cubic Rb3KI4 (Pm-3m, No. 221) by PBEsol -> bulk modulus B 11 GPa
tetragonal Th2SnN2Br (P4/nmm, No. 129) by r2SCAN -> bulk modulus B 66 GPa
cubic CoCuAl2 (Fm-3m, No. 225) by PBEsol -> bulk modulus B 162 GPa
cubic YRh3Al (Pm-3m, No. 221) by PET-OMAD-S (machine-learned potential) -> bulk modulus B 134 GPa
hexagonal La2AuZn2Si (P-6m2, No. 187) by r2SCAN -> bulk modulus B 77 GPa
monoclinic NaCaTi2VSiO10 (C2, No. 5) by r2SCAN -> bulk modulus B 98 GPa
orthorhombic LiHoF4 (Cmmm, No. 65) by r2SCAN+rVV10 -> bulk modulus B 102 GPa
full-Heusler Ba2AuSb by r2SCAN+rVV10 -> bulk modulus B 37 GPa
tetragonal FeCoNi (I4mm, No. 107) by PET-OMat-S (machine-learned potential) -> bulk modulus B 171 GPa; vs measured: FeCoNi (alloy, Fm-3m): bulk modulus = 177 GPa (from single-crystal sound velocities)
galena (PbS) (Fm-3m, No. 225), starting from the halite prototype by PBEsol -> bulk modulus B 60 GPa; vs measured: bulk modulus = 62 GPa (cubic, 293 K, polycrystal average from single-crystal data)
cubic Sr3PbF8 (Pm-3m, No. 221) by PBEsol+D3 -> bulk modulus B 83 GPa
TaVC (P3m1) by PBEsol -> bulk modulus B 249 GPa
CsCl-type YCu by PET-OMAD-S (machine-learned potential) -> bulk modulus B 72 GPa; vs measured: bulk modulus = 70.1 GPa (single crystal, from measured single-crystal elastic constants)
Zr3TiO8 (C222) by rigid-ion Morse (force field) -> bulk modulus B 195 GPa
NbRuNiAl (P4mm) by MACE-MPA-0 (machine-learned potential) -> bulk modulus B 193 GPa
NaYSe2 (R-3m) by r2SCAN -> bulk modulus B 42 GPa
trigonal NaHS (P3112, No. 151) by r2SCAN -> bulk modulus B 19 GPa
zinc-blende InP (F-43m), at 2 GPa by PBEsol -> bulk modulus B 76 GPa; vs measured: InP (F-43m) at ambient pressure: bulk modulus = 71 GPa (from measured elastic constants)
Rh3Zn5 (Im-3m) by r2SCAN+rVV10 -> bulk modulus B 183 GPa
cubic Mo3Hg (Pm-3n, No. 223) by r2SCAN -> bulk modulus B 234 GPa
zinc-blende BN, external pressure of 10 GPa by PET-OMAD-S (machine-learned potential) -> bulk modulus B 404 GPa; vs measured: BN (zincblende, F-43m) at ambient pressure: bulk modulus = 382 GPa (angle-dispersive XRD)
cubic Rh4AlZn3 (Im-3m, No. 229) by PBEsol -> bulk modulus B 204 GPa
monoclinic HfZrN2S (Cm, No. 8) by MACE-MPA-0+D3(BJ) (machine-learned potential) -> bulk modulus B 166 GPa
tetragonal Rb2VOCl4 (P4mm, No. 99) by r2SCAN+U -> bulk modulus B 14 GPa